Simulation summary

According to vdW-DF-C09, rock-salt InTe (-3% biaxial strain in the (111) plane) has a calculated E_gap of 0.00 eV. When unstrained InTe (tetragonal TlSe-type, I4/mcm) is measured, the band gap is 0.4 eV (77 K, scanning tunnelling spectroscopy).

At the SevenNet-0 (machine-learned potential) level, TiW2CN2 in P-6m2, No. 187 shows a B_0 of 363 GPa.

At the DFT (r2SCAN) level, AlB2-type MgB2 in P6/mmm (at 20 GPa) shows a lowest Γ-point phonon frequency excluding acoustic modes (imaginary reported as negative) of 411.6 1/cm, an ab-plane electron-phonon resistivity at 300 K of 4.198 μΩ·cm, a c-axis electron-phonon resistivity at 300 K of 3.904 μΩ·cm, a dimensionless electron–phonon coupling λ_el-ph of 0.539 and a mean free path of electrons at 300 K of 26.36 nm. As measured, MgB2 (AlB2 type, P6/mmm) at ambient pressure has a resistivity of 10 μΩ cm (300 K, clean sample). As measured, MgB2 (P6/mmm) at ambient pressure has a resistivity of 9.6 μΩ cm (polycrystal, 300 K) and an electron–phonon coupling constant of 0.9 (by McMillan's formula, from measured Tc and average phonon energy, mu* = 0.1 assumed).

According to DFT-PBE, rock-salt TaC in Fm-3m (+3.6% uniaxial strain along [001]) has a density of states within about 0.2 eV of the Fermi energy of 0.331 states/eV per atom, an avg. Fermi velocity v_F of 9.222 10⁵ m/s, a ħω_p (directional average) of 8.005 eV, a free-carrier plasma energy in the ab plane of 8.092 eV, a free-carrier plasma energy in the c direction of 7.828 eV and a direction-averaged resistivity scaling figure of merit (ρ_0λ) of 7.205 10⁻¹⁶ Ω m². In experiments on unstrained TaC (Fm-3m), the plasma energy is 7.9 eV (fit to optical phase data).

According to HSE06 with spin-orbit coupling, Cs2NaTaS4 in Fddd, No. 70 has an offset of the lowest direct bandgap above the fundamental bandgap (HSE06 hybrid functional with spin–orbit interaction) of 0.00 eV and a decrease in the HSE06 bandgap on including SOC of 0.00 eV.

At the r²SCAN+rVV10 level, EuZnSbF in P4/nmm, No. 129 shows a theoretical density of 7.15 g cm⁻³, a decomposition energy (negative if stable) of -6 meV/atom and a cohesive energy (E_coh) of 3.88 eV/atom.

At the PET-OMAD-S (machine-learned potential) level, GaBP2 in P-4m2 shows a B_0 of 115 GPa.

At the r²SCAN+D3(BJ) level, a free-standing 2D crystal of WMoS2Te2 in Cm, No. 8 (1 layer) shows a cleaving energy of 0.40 J/m².